Within HSE06 + spin-orbit coupling, conduction electrons in monoclinic NaSb (P21/c) is found to have a Seebeck coefficient (1e+18 cm⁻³ doping, 300 K) of -414 μV/K, a Seebeck coefficient (1e+19 cm⁻³ doping, 300 K) of -225 μV/K, a Seebeck coefficient (1e+20 cm⁻³ doping, 300 K) of -88 μV/K and a Seebeck coefficient (1e+21 cm⁻³ doping, 300 K) of -36 μV/K. hexagonal pentatitanium trisilicide was studied in DFT (r2SCAN), where its volume equals 15 Å3/atom. In experiments on it, the volume is 15.57 Å³/atom (diffraction). Within r2SCAN with HSE06 band edges, a substitutional chlorine impurity at the oxygen site in zircon-type scandium phosphate (I41/amd) (in the growth environment that most promotes this defect) is found to have a defect formation energy at the valence band maximum (q = +1) of -0.47 eV, a defect formation energy at the valence band maximum (q = 0) of 4.49 eV and a defect formation energy at the valence band maximum (q = -1) of 8.33 eV. Within hybrid DFT (HSE06), the barium self-interstitial in orthorhombic Ba2Ge (Pnma) (remark: further charges may be stable) is found to have a transition level ε(+/2+) measured from the VBM of 0.30 eV, a transition level ε(+/2+) measured down from the CBM of 0.01 eV, a transition level ε(0/+) measured from the VBM of 0.31 eV and a transition level ε(0/+) measured down from the CBM of 0.00 eV. Bi2Se2S (Immm) was studied in r2SCAN+rVV10, where its per-atom electron population of the occupied Bi(6s) states equals 2.0, its barycentre of the filled part of the Bi 6s band referenced to the valence band edge Ev equals -10.32 eV, its per-atom electron population of the occupied Bi(6p) states equals 2.2, its per-atom electron population of the occupied Se(4p) states equals 4.5, its barycentre of the filled part of the Se 4p band referenced to the valence band edge Ev equals -2.22 eV and its per-atom electron population of the occupied S(3p) states equals 4.7. Within DFT (r2SCAN), Gd on La's site in amorphous La2Si2O7 (mean over sites, Fermi level at the valence band's top, against hcp Gd and double hcp La) (remark: the same calculation in HSE06 failed its lab check; a learned potential made the glass) is found to have a formation energy for q = +1 of 0.00 eV, a formation energy for q = 0 of 0.27 eV and a formation energy for q = -1 of 4.59 eV. Within DFT (r2SCAN), tetragonal Co8Sn (I4/mmm) is found to have a maximum magnetic moment on an individual atom of 1.90 μ_B, a spontaneous magnetization of 1.55 T, an abs(P(EF)) of 50 % and a magnetic energy difference ΔE = E_other − EFM (lowest-energy other order) of 149 meV per magnetic atom. Within r2SCAN+rVV10, chalcopyrite CdGeAs2 (I-42d) is found to have an in-plane (ab) electron effective mass of 0.036 mₑ and an effective electron mass in the c direction of 0.021 mₑ. When it is measured, the electron mass is 0.035 m_e (chalcopyrite, 300 K) and the electron mass is 0.02 m_e. Fluorine on the oxygen site in tetragonal Ba2ScO3F (I4mm) (2a position with (x, y, z) = (0, 0, 0.48)) was studied in DD-RSH-CAM, where its transition level ε(−/+) measured from the VBM equals 5.58 eV and its transition level ε(−/+) measured down from the CBM equals 0.92 eV. MgPdIn4 (Cmcm) was studied in DFT (r2SCAN), where its principal component of the electric field gradient at the magnesium site equals 1.79 ×10²¹ V/m², its EFG asymmetry parameter η at the Mg site equals 0.26, its Mg NQCC (absolute value) equals 8.62 MHz, its Mg NQR frequency ν_NQR (highest line) equals 2.55 MHz, its principal component of the electric field gradient at the palladium site equals -1.63 ×10²¹ V/m² and its EFG asymmetry parameter η at the Pd site equals 0.46. A neutral molybdenum vacancy in orthorhombic MoSi3C4 (Pmm2) (32-atom supercell) was studied in DFT (LDA), where its D(E) averaged from about 0.4 eV below to about 0.4 eV above EF equals 0.283 states/eV per atom. hafnon (hafnium silicate) (biaxially strained by +2% in the (100) plane, cell otherwise fixed) was studied in DFT (r2SCAN), where its calculated VBM–CBM gap equals 5.8 eV. Experimentally, unstrained HfSiO4 (amorphous) has a band gap of 6.0 eV.